Computed values

We ran DFT (r2SCAN) on tetragonal Sr<sub>4</sub>Ti<sub>3</sub>O<sub>10</sub> [I4/mmm] and found that its lowest q = 0 optical phonon frequency ν<sub>opt</sub> (minus sign if imaginary) is 37.49 cm⁻¹, its average high-frequency dielectric constant is 5.095, its direction-averaged n(0) is 2.257 and its refractive index difference n<sub>e</sub> − n<sub>o</sub> is -0.039. In experiments on it, the electronic permittivity is 4.7 (powder, infrared reflectivity fit).
We ran DFT (r2SCAN) on orthorhombic TmCoGe [Pnma] and found that its blueshift of the highest-frequency Raman-active mode under 1% linear compression is 11.1 cm⁻¹.
When rhombohedral ordered Mg<sub>0.5</sub>Zn<sub>0.5</sub>Te [R3m] is calculated with r2SCAN and r2SCAN+rVV10 (remark: signs depend on the cell's orientation), the Pockels coefficient r<sub>33</sub> is -2.84 pm/V, the Pockels coefficient r<sub>22</sub> is 2.57 pm/V, the Pockels coefficient r<sub>13</sub> is 1.70 pm/V and the Pockels coefficient r<sub>51</sub> is 1.49 pm/V.
We ran rMS-RPBEl on the (100) facet of orthorhombic Cs<sub>2</sub>SnBrI<sub>3</sub> [Immm] (8.6 Å film) and found that its surface electron affinity is 2.97 eV.